DFT results

Task: estimate the r²SCAN result for AgZn₂F₆ in #136.
Answer: Néel transition temperature 3.3 K, T_MFA 44 K and Weiss temperature -50 K

Q: What does r²SCAN give for MgIrNbO₆ in #102?
A: The Néel transition temperature is 80 K, the T_MFA is 121 K, the Weiss temperature is -106 K, the energy width of the spin-wave spectrum is 37 meV, the spin-wave velocity along the fastest direction is 16 km s⁻¹ and the min. magnon speed is 7.5 km s⁻¹.

Task: estimate the r²SCAN+U result for CuNiCr₂O₈ in #12.
Answer: Néel transition temperature 23 K, T_MFA 72 K, Weiss temperature -43 K, energy width of the spin-wave spectrum 36 meV, spin-wave velocity along the fastest direction 5.7 km s⁻¹ and min. magnon speed 1.2 km s⁻¹

Q: What does r²SCAN give for C14 CrBe₂ (remark: With all its spins parallel, the crystal lies 369 meV per spin above this order in r2SCAN, which is far less than in the model. So its spins don't follow the model, and none of these values can be relied on; may be wrong, to judge by measurements)?
A: The Néel transition temperature is 3130 K, the T_MFA is 4460 K, the Weiss temperature is -4000 K, the energy width of the spin-wave spectrum is 920 meV and the spin-wave velocity along the fastest direction is 250 km s⁻¹.

Task: estimate the r²SCAN result for K₂ScCrS₄ in #10.
Answer: Néel transition temperature 29 K, T_MFA 98 K, Weiss temperature 70 K, energy width of the spin-wave spectrum 34 meV and spin-wave velocity along the fastest direction 3.1 km s⁻¹

Q: What does r²SCAN give for La₂Cu₂O₅ in #55?
A: The Néel transition temperature is 246 K, the T_MFA is 450 K, the Weiss temperature is -251 K, the energy width of the spin-wave spectrum is 398 meV, the spin-wave velocity along the fastest direction is 180 km s⁻¹ and the min. magnon speed is 34 km s⁻¹.
Experimentally, it has a Néel temperature of 120 K (by NMR and muon spin relaxation).

Q: What does r²SCAN give for Sr₃CaMn₂O₅S₂ in #119?
A: The Néel transition temperature is 83 K, the T_MFA is 353 K, the Weiss temperature is -153 K, the energy width of the spin-wave spectrum is 49 meV and the spin-wave velocity along the fastest direction is 8.5 km s⁻¹.

Task: estimate the r²SCAN+U result for Li₂Mn₃GaO₈ in #12.
Answer: Néel transition temperature 84 K, T_MFA 153 K, Weiss temperature 140 K, energy width of the spin-wave spectrum 37 meV, spin-wave velocity along the fastest direction 1.9 km s⁻¹ and min. magnon speed 0.79 km s⁻¹

Task: estimate the r²SCAN+U result for FeF₃ in #221.
Answer: Néel transition temperature 459 K, T_MFA 656 K, Weiss temperature -719 K, energy width of the spin-wave spectrum 68 meV and spin-wave velocity along the fastest direction 23 km s⁻¹
Experimentally, FeF3 (R-3c) has a Néel temperature of 365 K (weak ferromagnet) and a Curie-Weiss temperature of -610 K (crystalline).

Task: estimate the r²SCAN+U result for Cu₃O₂(SO₄) in #4.
Answer: Néel transition temperature 76 K, T_MFA 230 K, Weiss temperature -227 K, energy width of the spin-wave spectrum 143 meV and spin-wave velocity along the fastest direction 43 km s⁻¹

Q: What does r²SCAN+U give for Mg5FeO6 in C2/m?
A: The Néel transition temperature is 3.7 K, the T_MFA is 5.4 K, the Weiss temperature is -2.3 K, the energy width of the spin-wave spectrum is 0.96 meV, the spin-wave velocity along the fastest direction is 0.42 km s⁻¹ and the min. magnon speed is 0.12 km s⁻¹.

Task: estimate the r²SCAN+rVV10 result for Tl₂RuCl₆ in #139.
Answer: Néel transition temperature 25 K, T_MFA 40 K, Weiss temperature -85 K, energy width of the spin-wave spectrum 16 meV, spin-wave velocity along the fastest direction 11 km s⁻¹ and min. magnon speed 4.5 km s⁻¹